BiO5Sr3 [Pm]
functional: PET-MAD, harmonic, on a structure that the potential relaxed and DFT didn't
MLIP ratio of the top to the bottom of the first phonon gap (1 if gapless): 1.04
zero-point vibrational energy (ZPVE) from a machine-learning interatomic potential: 47.1 meV per atom
S_vib (298 K, MLIP): 243.0 J/(mol K)

calcium ferrite-type Al2MgO4 [Pnma], element: Mg
functional: a learned potential, harmonic, on a structure that the potential relaxed and DFT didn't
MLIP ratio of the top to the bottom of the first phonon gap (1 if gapless): 1
zero-point vibrational energy (ZPVE) from a machine-learning interatomic potential: 87.2 meV per atom
S_vib (298 K, MLIP): 82.6 J/(mol K)
Mg-projected average phonon frequency ⟨ω⟩ (ML potential): 286 cm-1
rms displacement of Mg along one axis at 298 K from a machine-learned potential: 0.077 Å
experiment: Al2MgO4 (spinel, Fd-3m): standard entropy = 84.535 J/(mol K) (298 K)

Ga2SiTe5 [Cmc21]
functional: PET-MAD, harmonic, on a structure that the potential relaxed and DFT didn't
MLIP ratio of the top to the bottom of the first phonon gap (1 if gapless): 1.1
zero-point vibrational energy (ZPVE) from a machine-learning interatomic potential: 26.1 meV per atom
S_vib (298 K, MLIP): 331.2 J/(mol K)

AlTi3 [P63/mmc]
functional: PET-OMat, harmonic, on a structure that the potential relaxed and DFT didn't
MLIP ratio of the top to the bottom of the first phonon gap (1 if gapless): 1.05
zero-point vibrational energy (ZPVE) from a machine-learning interatomic potential: 38.9 meV per atom
S_vib (298 K, MLIP): 110.4 J/(mol K)

La2O12Ta3Y [C2/c]
functional: a learned potential, harmonic, on a structure that the potential relaxed and DFT didn't
MLIP ratio of the top to the bottom of the first phonon gap (1 if gapless): 1
zero-point vibrational energy (ZPVE) from a machine-learning interatomic potential: 66.6 meV per atom
S_vib (298 K, MLIP): 362 J/(mol K)

ClDyO3Sn [C2/m]
functional: a learned potential, harmonic, on a structure that the potential relaxed and DFT didn't
MLIP ratio of the top to the bottom of the first phonon gap (1 if gapless): 1.06
zero-point vibrational energy (ZPVE) from a machine-learning interatomic potential: 58.2 meV per atom
S_vib (298 K, MLIP): 141.0 J/(mol K)

O6SnTiY2 [P21/m]
functional: PET-MAD, harmonic, on a structure that the potential relaxed and DFT didn't
MLIP ratio of the top to the bottom of the first phonon gap (1 if gapless): 1.02
zero-point vibrational energy (ZPVE) from a machine-learning interatomic potential: 61.5 meV per atom
S_vib (298 K, MLIP): 207 J/(mol K)

Nb2OTe2 [P21/m]
functional: PET-MAD, harmonic, on a structure that the potential relaxed and DFT didn't
MLIP ratio of the top to the bottom of the first phonon gap (1 if gapless): 1.05
zero-point vibrational energy (ZPVE) from a machine-learning interatomic potential: 38.2 meV per atom
S_vib (298 K, MLIP): 161.0 J/(mol K)

Ga8Si [P2/c]
functional: PET-MAD, harmonic, on a structure that the potential relaxed and DFT didn't
MLIP ratio of the top to the bottom of the first phonon gap (1 if gapless): 1.12
zero-point vibrational energy (ZPVE) from a machine-learning interatomic potential: 28.7 meV per atom
S_vib (298 K, MLIP): 336.6 J/(mol K)

CaIr5Si3 [P63/m]
functional: PET-MAD, harmonic, on a structure that the potential relaxed and DFT didn't
MLIP ratio of the top to the bottom of the first phonon gap (1 if gapless): 1.23
zero-point vibrational energy (ZPVE) from a machine-learning interatomic potential: 38.5 meV per atom
S_vib (298 K, MLIP): 270.9 J/(mol K)

O5TaY2 [P-1]
functional: PET-MAD, harmonic, on a structure that the potential relaxed and DFT didn't
MLIP ratio of the top to the bottom of the first phonon gap (1 if gapless): 1.02
zero-point vibrational energy (ZPVE) from a machine-learning interatomic potential: 63.2 meV per atom
S_vib (298 K, MLIP): 156.8 J/(mol K)

GeRh2Y3 [Cmcm]
functional: PET-MAD, harmonic, on a structure that the potential relaxed and DFT didn't
MLIP ratio of the top to the bottom of the first phonon gap (1 if gapless): 1
zero-point vibrational energy (ZPVE) from a machine-learning interatomic potential: 23.2 meV per atom
S_vib (298 K, MLIP): 237.0 J/(mol K)

CrSi3 [Pmma]
functional: PET-OMat, harmonic, on a structure that the potential relaxed and DFT didn't
MLIP ratio of the top to the bottom of the first phonon gap (1 if gapless): 1
zero-point vibrational energy (ZPVE) from a machine-learning interatomic potential: 56.5 meV per atom
S_vib (298 K, MLIP): 78.8 J/(mol K)

LiAuGe2Cl6 [Pa-3]
functional: a learned potential, harmonic, on a structure that the potential relaxed and DFT didn't
MLIP ratio of the top to the bottom of the first phonon gap (1 if gapless): 1.17
zero-point vibrational energy (ZPVE) from a machine-learning interatomic potential: 33.2 meV per atom
S_vib (298 K, MLIP): 362 J/(mol K)

Sr6Ge [P21/m]
functional: PET-OMat, harmonic, on a structure that the potential relaxed and DFT didn't
MLIP ratio of the top to the bottom of the first phonon gap (1 if gapless): 1
zero-point vibrational energy (ZPVE) from a machine-learning interatomic potential: 14.9 meV per atom
S_vib (298 K, MLIP): 357.0 J/(mol K)

Zr5Ge3Te [C2/c]
functional: a learned potential, harmonic, on a structure that the potential relaxed and DFT didn't
MLIP ratio of the top to the bottom of the first phonon gap (1 if gapless): 1
zero-point vibrational energy (ZPVE) from a machine-learning interatomic potential: 31.9 meV per atom
S_vib (298 K, MLIP): 288.9 J/(mol K)

Y2CuGe3 [Fmmm]
functional: a learned potential, harmonic, on a structure that the potential relaxed and DFT didn't
MLIP ratio of the top to the bottom of the first phonon gap (1 if gapless): 1
zero-point vibrational energy (ZPVE) from a machine-learning interatomic potential: 29.5 meV per atom
S_vib (298 K, MLIP): 209.4 J/(mol K)

Zr3B4Se [P-6m2]
functional: a learned potential, harmonic, on a structure that the potential relaxed and DFT didn't
MLIP ratio of the top to the bottom of the first phonon gap (1 if gapless): 1.54
zero-point vibrational energy (ZPVE) from a machine-learning interatomic potential: 73.6 meV per atom
S_vib (298 K, MLIP): 129.6 J/(mol K)

Pd2SnRuTe6 [P2/m]
functional: PET-MAD, harmonic, on a structure that the potential relaxed and DFT didn't
MLIP ratio of the top to the bottom of the first phonon gap (1 if gapless): 1
zero-point vibrational energy (ZPVE) from a machine-learning interatomic potential: 22.9 meV per atom
S_vib (298 K, MLIP): 404 J/(mol K)

Co3DySi2 [Imma]
functional: a learned potential, harmonic, on a structure that the potential relaxed and DFT didn't
MLIP ratio of the top to the bottom of the first phonon gap (1 if gapless): 1.04
zero-point vibrational energy (ZPVE) from a machine-learning interatomic potential: 45.6 meV per atom
S_vib (298 K, MLIP): 154.2 J/(mol K)

IrLaO5Y [P4/m]
functional: PET-OMat, harmonic, on a structure that the potential relaxed and DFT didn't
MLIP ratio of the top to the bottom of the first phonon gap (1 if gapless): 1.05
zero-point vibrational energy (ZPVE) from a machine-learning interatomic potential: 55.3 meV per atom
S_vib (298 K, MLIP): 186.4 J/(mol K)

pyrochlore Lu2O7Sn2, element: Lu
functional: a learned potential, harmonic, on a structure that the potential relaxed and DFT didn't
MLIP ratio of the top to the bottom of the first phonon gap (1 if gapless): 1.04
zero-point vibrational energy (ZPVE) from a machine-learning interatomic potential: 66.0 meV per atom
S_vib (298 K, MLIP): 226 J/(mol K)
Lu-projected average phonon frequency ⟨ω⟩ (ML potential): 117 cm-1
rms displacement of Lu along one axis at 298 K from a machine-learned potential: 0.071 Å
experiment: standard entropy = 229.8 J/(mol K) (powder, 298.15 K, adiabatic calorimetry from 8 K)

Cr2GaNaO4 [R3m]
functional: PET-OMat, harmonic, on a structure that the potential relaxed and DFT didn't
MLIP ratio of the top to the bottom of the first phonon gap (1 if gapless): 1
zero-point vibrational energy (ZPVE) from a machine-learning interatomic potential: 64.2 meV per atom
S_vib (298 K, MLIP): 155.2 J/(mol K)

La2Sb4Sr3 [P41212]
functional: PET-MAD, harmonic, on a structure that the potential relaxed and DFT didn't
MLIP ratio of the top to the bottom of the first phonon gap (1 if gapless): 1
zero-point vibrational energy (ZPVE) from a machine-learning interatomic potential: 17.2 meV per atom
S_vib (298 K, MLIP): 427.5 J/(mol K)

Cs(H2S)(SeH) [Cm]
functional: a learned potential, harmonic, on a structure that the potential relaxed and DFT didn't
MLIP ratio of the top to the bottom of the first phonon gap (1 if gapless): 1.22
zero-point vibrational energy (ZPVE) from a machine-learning interatomic potential: 113.7 meV per atom
S_vib (298 K, MLIP): 192.0 J/(mol K)

OsRhS5Y [C2/m]
functional: PET-MAD, harmonic, on a structure that the potential relaxed and DFT didn't
MLIP ratio of the top to the bottom of the first phonon gap (1 if gapless): 1
zero-point vibrational energy (ZPVE) from a machine-learning interatomic potential: 44.3 meV per atom
S_vib (298 K, MLIP): 204.8 J/(mol K)

Ca2LaTaO6 [Pc]
functional: a learned potential, harmonic, on a structure that the potential relaxed and DFT didn't
MLIP ratio of the top to the bottom of the first phonon gap (1 if gapless): 1.02
zero-point vibrational energy (ZPVE) from a machine-learning interatomic potential: 60.0 meV per atom
S_vib (298 K, MLIP): 215 J/(mol K)

B2CaO6Te [P21/c]
functional: PET-MAD, harmonic, on a structure that the potential relaxed and DFT didn't
MLIP ratio of the top to the bottom of the first phonon gap (1 if gapless): 1.02
zero-point vibrational energy (ZPVE) from a machine-learning interatomic potential: 94.3 meV per atom
S_vib (298 K, MLIP): 162 J/(mol K)

BePt7SiTi [I4mm]
functional: a learned potential, harmonic, on a structure that the potential relaxed and DFT didn't
MLIP ratio of the top to the bottom of the first phonon gap (1 if gapless): 1.33
zero-point vibrational energy (ZPVE) from a machine-learning interatomic potential: 36.3 meV per atom
S_vib (298 K, MLIP): 320 J/(mol K)

B4HfTaW [Imm2]
functional: a learned potential, harmonic, on a structure that the potential relaxed and DFT didn't
MLIP ratio of the top to the bottom of the first phonon gap (1 if gapless): 2.02
zero-point vibrational energy (ZPVE) from a machine-learning interatomic potential: 77.0 meV per atom
S_vib (298 K, MLIP): 120.4 J/(mol K)

GaNTi2 [P63/mmc], element: Ga
functional: a learned potential, harmonic, on a structure that the potential relaxed and DFT didn't
MLIP ratio of the top to the bottom of the first phonon gap (1 if gapless): 1.05
zero-point vibrational energy (ZPVE) from a machine-learning interatomic potential: 59.9 meV per atom
S_vib (298 K, MLIP): 82.8 J/(mol K)
Ga-projected average phonon frequency ⟨ω⟩ (ML potential): 150 cm-1
rms displacement of Ga along one axis at 298 K from a machine-learned potential: 0.080 Å

Hf2O6Sn [P21/c]
functional: PET-MAD, harmonic, on a structure that the potential relaxed and DFT didn't
MLIP ratio of the top to the bottom of the first phonon gap (1 if gapless): 1
zero-point vibrational energy (ZPVE) from a machine-learning interatomic potential: 68.9 meV per atom
S_vib (298 K, MLIP): 168.3 J/(mol K)